{"formula": "BiPdLa", "sg": "P6_3/mmc", "xc": "DFT-HSE06", "theoretical band gap with spin-orbit coupling [eV]": 0.00, "measured": "BiPdLa (F-43m): band gap = 0.05 eV (polycrystal, Arrhenius slope of high-temperature resistivity)"}
{"formula": "PtMo3B3", "sg": "Cmcm", "xc": "DFT-r2SCAN", "theoretical band gap with spin-orbit coupling [eV]": 0.00}
{"formula": "AuLaAs2", "sg": "Pnma", "xc": "DFT-r2SCAN", "theoretical band gap with spin-orbit coupling [eV]": 0.00}
{"formula": "Pt6Pd2Ni3", "sg": "P-1", "xc": "DFT-r2SCAN", "theoretical band gap with spin-orbit coupling [eV]": 0.00}
{"formula": "Ti4SnSe8", "sg": "R-3m", "xc": "DFT-r2SCAN", "theoretical band gap with spin-orbit coupling [eV]": 0.00}
{"formula": "Bi3TiLa", "sg": "Pbcm", "xc": "r2SCAN+rVV10", "theoretical band gap with spin-orbit coupling [eV]": 0.00}
{"formula": "CuIrRh", "sg": "P4/nmm", "xc": "DFT-r2SCAN", "theoretical band gap with spin-orbit coupling [eV]": 0.00}
{"formula": "Ga2Au2ScY", "sg": "P-3m1", "xc": "DFT-r2SCAN", "theoretical band gap with spin-orbit coupling [eV]": 0.00}
{"formula": "InHg6AgSi4O4F24", "sg": "P1", "xc": "DFT-HSE06", "theoretical band gap with spin-orbit coupling [eV]": 1.81}
{"formula": "Ti4Pt2In5", "sg": "P2/m", "xc": "DFT-r2SCAN", "theoretical band gap with spin-orbit coupling [eV]": 0.00}
{"formula": "Cs8PbMg3(SeO4)8·24H2O", "sg": "P-1", "xc": "DFT-HSE06", "theoretical band gap with spin-orbit coupling [eV]": 5.50}
{"formula": "SnTiTe2", "sg": "R-3m", "xc": "r2SCAN+rVV10", "theoretical band gap with spin-orbit coupling [eV]": 0.00}
{"formula": "Sr2ScIrO6", "sg": "C2/m", "xc": "DFT-r2SCAN", "theoretical band gap with spin-orbit coupling [eV]": 0.00}
{"formula": "Mg2Ba3Sb4", "sg": "C2/m", "xc": "DFT-HSE06", "theoretical band gap with spin-orbit coupling [eV]": 0.00}